Simulation summary

LiPS4 (C2/m), gap: HSE06, wavelength: 589, thickness: 500 by r2SCAN+rVV10 with independent particles and HSE06's gap, at 589 nm => refractive index n at 589 nm (below the direct band gap) 2.21, Δn at 589 nm (for hν < direct Eg) 0.388
SrB2O4 (Pbcn) by r2SCAN => ρ_calc 3.34 g/cm³, energy above the lowest-energy combination of other phases 7 meV per atom, atomisation energy per atom 6.56 eV atom⁻¹
In2GaPAs2 (I-4m2) by PBE => atomic volume 26.8 Å^3/atom
Sr2GaTaO6(100) surface (I4/m), 11.1 Å thick film by SCAN (remark: doubtful: it includes the strain energy of another functional's geometry) => surface energy γ 1.44 J/m^2
LiSc2O3 (I41/amd) by r2SCAN => formation enthalpy -3.21 eV atom⁻¹
LiGe3SbTe5 (R3m) by r2SCAN+rVV10 => calculated band-gap energy 0.81 eV
CdBi2O6 (P-31m) by r2SCAN => calculated band-gap energy 0.25 eV
Mo2CAl (P-6m2) by SevenNet-l3i5 (machine-learned potential) => bulk modulus K 219 GPa
BaZn (Pm-3m) by revPBE+D3(BJ) => calculated band-gap energy 0.00 eV
Na (Im-3m) by PET-OMAD-S (machine-learned potential) => atomic volume 36.2 Å^3/atom [measured: volume 37.98 Å³/atom (78 K, diffraction)]
In2ZrI6 (I4/m) by optB86b-vdW => atomic volume 38.6 Å^3/atom
TbAu2Pb5 (P4/nmm) by r2SCAN => ρ_calc 12.02 g/cm³, energy above the lowest-energy combination of other phases 16 meV per atom, density of states at the Fermi energy 0.48 per eV per atom
Rh2IrZn5 (Pnma) by r2SCAN+rVV10 => formation enthalpy -0.36 eV atom⁻¹
Ca2Hg (Pnma) by r2SCAN => width of the spectral range with hyperbolic behavior 0.00 eV, C* 1, color coordinate L* 85, a* (redness/greenness) -1, CIELAB yellow-blue coordinate b* 0.00, lowest of the three principal plasma energies 2.22 eV
Cs2NaCrP2 (Ibam) by r2SCAN+rVV10 => ρ_calc 3.94 g/cm³, atomisation energy per atom 2.76 eV atom⁻¹, density of states at the Fermi energy 0.273 per eV per atom
ringwoodite (Mg2SiO4), P = 7.5 GPa by PBEsol (remark: without LO-TO splitting) => ω_max(Γ) 845 cm^-1 [measured: Mg2SiO4 (spinel, Fd-3m) at ambient pressure: highest zone-centre phonon 837 cm⁻¹ (powder, micro-Raman)]
NaScS2 (R-3m) by r2SCAN => r2SCAN electronic dielectric constant 5.50
AlBNP (P3m1), +2.4% biaxial strain in the (0001) plane by SCAN => calculated band-gap energy 1.63 eV
Ba2Mn2O5 (Cmcm) by r2SCAN+U => ρ_calc 5.83 g/cm³, energy above the lowest-energy combination of other phases 19 meV per atom
LuY5Pt4 (P4/mbm) by r2SCAN => ρ_calc 9.89 g/cm³, energy above the lowest-energy combination of other phases 24 meV per atom, atomisation energy per atom 5.89 eV atom⁻¹, density of states at the Fermi energy 0.50 per eV per atom
TlAcO3 (Pnma) by r2SCAN => ρ_calc 9.98 g/cm³, energy above the lowest-energy combination of other phases -1 meV per atom, atomisation energy per atom 5.05 eV atom⁻¹
rhombohedral NiF3 (R-3c) by PBE => ρ_calc 4.22 g/cm³, energy above the lowest-energy combination of other phases -88 meV per atom, atomisation energy per atom 3.65 eV atom⁻¹
AcRh2P2 (I4/mmm) by r2SCAN => net magnetic moment μ 0.00 μ_B/atom
rhombohedral double perovskite La2NiMnO6, transition: Curie by r2SCAN+U fit to orders, mean field => mean-field Curie temperature from energy mapping 381 K